With DFT-r2SCAN, we obtain for Rb2CuV2O4(PO4)2 (P21/c) (at 300 K) a percentage ratio of third-order to harmonic forces under classical thermal sampling of 14. With DFT-r2SCAN, we obtain for Ga1 Rh1 Ru1 V1 (P4mm) a resistivity–mean free path product along the worst axis of 58.4 ×10⁻¹⁶ Ω m² and a transport spin polarization Pt of 29 %. Calculations on Al1 Ga2 In1 (Pmmm) with DFT-r2SCAN yield a bandwidth of hyperbolic dispersion of 0.00 eV and an avg. Im ε_inter for λ from 800 to 2500 nm of 94. With DFT-r2SCAN, we obtain for Cs2Co3(N3)8 (P21/c) a cesium 5p occupation number per atom of 6.0, a centroid of the occupied Cs 5p PDOS (E_VBM = 0) of -7.95 eV, a cobalt 3d occupation number per atom of 7.3, a centroid of the occupied Co 3d PDOS (E_VBM = 0) of -2.03 eV, a nitrogen 2p occupation number per atom of 3.3 and a centroid of the occupied N 2p PDOS (E_VBM = 0) of -5.57 eV. Calculations on Cd4 Ge3 La4 Si1 (C2) with DFT-r2SCAN (remark: without LO-TO splitting) yield a maximum zone-center phonon frequency (no LO-TO splitting) of 337 cm⁻¹. With DFT-HSE06, we obtain for the clinopyroxene CaFeGe₂O₆(0 0 1) surface (7.8 Å film) (remark: doubtful: this k-mesh is coarse for a metal) a surface EA of 2.76 eV. With DFT-HSE06, we obtain for a S vacancy defect in S3 Sb1 Tl3 (R3m) (remark: further charges may be stable) a (+2/+1) thermodynamic transition level above the valence band edge of 0.88 eV, a (+2/+1) thermodynamic transition level below the conduction band edge of 1.05 eV, a (+1/0) thermodynamic transition level above the valence band edge of 1.04 eV and a (+1/0) thermodynamic transition level below the conduction band edge of 0.89 eV. With r2SCAN+rVV10, we obtain for bismuth diselenide (C2/m) a mh* (10° from a*) of 0.37 mₑ, a m*h,b of 0.47 mₑ and a valence-band hole effective mass at an angle of 10° to c of 0.90 mₑ. Calculations on C₁₆H₁₉OP (Pc) with r2SCAN+rVV10 yield a pressure derivative of the band gap of -72.0 meV/GPa, a calculated derivative of the band gap with respect to ln V of 0.90 eV, a calculated direct-gap volume deformation potential aV of 0.69 eV and a bulk modulus (K) of 12.4 GPa. In the lab, TiBe12 (I4/mmm) shows a shear modulus of 127 GPa (ceramic, ultrasonic velocity), a Young's modulus of 294.9 GPa (polycrystal, nanoindentation) and a Poisson's ratio of 0.099 (D2b). With DFT (LDA), we obtain for titanium dodecaberyllide (I4/mmm) an isotropic shear modulus of 146 GPa, a polycrystalline elastic modulus E of 322 GPa, a polycrystalline Poisson's ratio ν of 0.107, an elastic stiffness constant C11 of 383 GPa, an elastic stiffness constant C12 of 0.2 GPa and an elastic stiffness constant C13 of 36.8 GPa. With rev-vdW-DF2, we obtain for Br2 F1 La1 (R3m) an electron effective mass m* of 1.32 mₑ. Calculations on AlB2-type magnesium diboride (P6/mmm) (at 600 K) with DFT-r2SCAN (remark: metallic, and in good metals electrons carry most of the heat; by r2SCAN, their part is 110 W/(m K) at 300 K; the lattice part leaves out scattering by electrons, so may be too high) yield a lattice heat conductivity of 26 W m-1 K-1, a κ_lat without phonon-isotope scattering of 30 W m-1 K-1, a phonon thermal conductivity κph in grains of size 100 nm of 21 W m-1 K-1, a thermal diffusivity due to phonons of 6.9 mm²/s, a ρc_v of 3.83 MJ/(m³ K) and a heat-capacity-weighted anharmonic linewidth (% of frequency) of 1.4. With r2SCAN+rVV10, we obtain for SbAs7S6 (Pm) a net spin moment of 0.00 μB per atom. With DFT-HSE06, we obtain for a C vacancy defect in C₁₈H₁₈Br₂N₂ (P2₁/c) a (0/-1) thermodynamic transition level above the valence band edge of 3.20 eV, a (0/-1) thermodynamic transition level below the conduction band edge of 0.95 eV, a (-1/-2) thermodynamic transition level above the valence band edge of 3.87 eV and a (-1/-2) thermodynamic transition level below the conduction band edge of 0.29 eV. With r2SCAN+rVV10, we obtain for Bi1 Fe1 La2 Y1 (P4/mmm) a Fermi-level DOS including spin-orbit effects of 0.68 per eV per atom. With PET-OMat-S (machine-learned potential), we obtain for Al4 Ga3 La1 (P4/mmm) a shear modulus (VRH average) of 24.78 GPa, an E_VRH of 66.26 GPa, an elastic stiffness constant C11 of 89.47 GPa, an elastic stiffness constant C12 of 47.88 GPa, an elastic stiffness constant C13 of 59.14 GPa and an elastic stiffness constant C33 of 106.2 GPa. With r2SCAN+rVV10, we obtain for C₅H₄ClN₂O₂Rh (P2₁/c) an energy above the convex hull of 238 meV/atom, an atomization energy per atom of 5.01 eV atom⁻¹ and a density of 2.29 g/cm^3. Calculations on Mn4 Pd1 S8 (C2/m) with DFT-r2SCAN yield a stiffness coefficient c44 of 22.6 GPa, a stiffness coefficient c55 of 13.5 GPa, a stiffness coefficient c66 of 43.7 GPa, a stiffness coefficient c15 of 4.9 GPa, a stiffness coefficient c25 of -4.6 GPa and a stiffness coefficient c35 of 3.8 GPa. With DFT-r2SCAN, we obtain for Ba5 Sr1 (Cm) a mean atoms-in-molecules (AIM) basin volume for Ba of 61.6 Å³ and a mean atoms-in-molecules (AIM) basin volume for Sr of 73.9 Å³. Calculations on potassium ferrate(V) (I4/mmm) with DFT (LDA) yield a net spin moment of 0.60 μB per atom. With DFT-r2SCAN, we obtain for Hf1 Mo1 Si1 (Pnma) a R at λ = 450 nm of 50 %, a R at λ = 550 nm of 54 %, a R at λ = 633 nm of 51 % and a R at λ = 650 nm of 52 %. Calculations on Ba5MgIn2 (I4/mcm) with DFT-r2SCAN yield an average partial charge on barium by Bader partitioning of 0.97 e, an average partial charge on magnesium by Bader partitioning of -1.52 e and an average partial charge on indium by Bader partitioning of -1.67 e. With DFT-r2SCAN, we obtain for La1 Pt2 Y2 (P4/mbm) a La 5d PDOS at EF (states/eV/La atom) of 1.38, a La 4f PDOS at EF (states/eV/La atom) of 0.14, an Y 4d PDOS at EF (states/eV/Y atom) of 0.91 and a Pt 5d PDOS at EF (states/eV/Pt atom) of 0.15. Calculations on Gd1 Sn3 (P4/mmm) (-1.5% uniaxial strain along [110], other dimensions held) with DFT-HSE06 yield a net spin moment of 0.00 μB per atom. With r2SCAN+U, we obtain for Ba1 Mo2 O8 V1 (P3̄m1) a magnitude of e²qQ/h at the V site of 0.753 MHz, a highest NQR transition frequency for V of 0.161 MHz, an EFG Vzz (Mo) of 5.26 ×10²¹ V/m², an asymmetry parameter η of the Mo EFG tensor of 0.00, a magnitude of e²qQ/h at the Mo site of 2.80 MHz and a highest NQR transition frequency for Mo of 0.839 MHz. Calculations on As1 Ba1 Ca1 H1 (P6₃mc) (on the lattice of BaCaPH) with MACE-MPA-0 (machine-learned potential) yield a shear modulus (VRH average) of 20.03 GPa, an E_VRH of 52.06 GPa, an elastic stiffness constant C11 of 75.04 GPa, an elastic stiffness constant C12 of 38.24 GPa, an elastic stiffness constant C13 of 32.16 GPa and an elastic stiffness constant C33 of 47.67 GPa. With r2SCAN+rVV10 with HSE06 band edges, we obtain for Si on Ga's site in GaTeCl (Pnnm) a (+1/0) thermodynamic transition level above the valence band edge of 2.02 eV, a (+1/0) thermodynamic transition level below the conduction band edge of 1.00 eV, a (0/-1) thermodynamic transition level above the valence band edge of 2.33 eV and a (0/-1) thermodynamic transition level below the conduction band edge of 0.69 eV. With HSE12s, we obtain for PdAl (P213) (+0.75% shear strain between [110] and [001]) a D(E) averaged from about 0.2 eV below to about 0.2 eV above EF of 0.212 states/eV per atom, a strain energy per atom of 0.207 meV/atom and a stress in shear of 0.572 GPa. Calculations on Co4 Fe3 Ge1 (P4/mmm) with r2SCAN, with independent particles yield an extinction coefficient k of the film at 248 nm of 2.06 and a 248 nm refractive index (RI) of the film of 1.45. With DFT-r2SCAN, we obtain for Rb2GeO3 (P21/c) a heat of formation of -1.89 eV atom⁻¹. Calculations on Sc7InS5 (Cmcm) with DFT-r2SCAN yield a shear modulus μ of 51.2 GPa, an elastic modulus (E) of 130 GPa, a Poisson's ratio (μ) of 0.27, a density of 3.93 g/cm^3, a bulk modulus (K) of 94.8 GPa and a universal anisotropic index of 0.42. Calculations on Zr2AuAl3 (R-3m) with DFT-r2SCAN yield a NN Au–Al separation of 2.64 angstrom and a NN Zr–Al separation of 3.11 angstrom.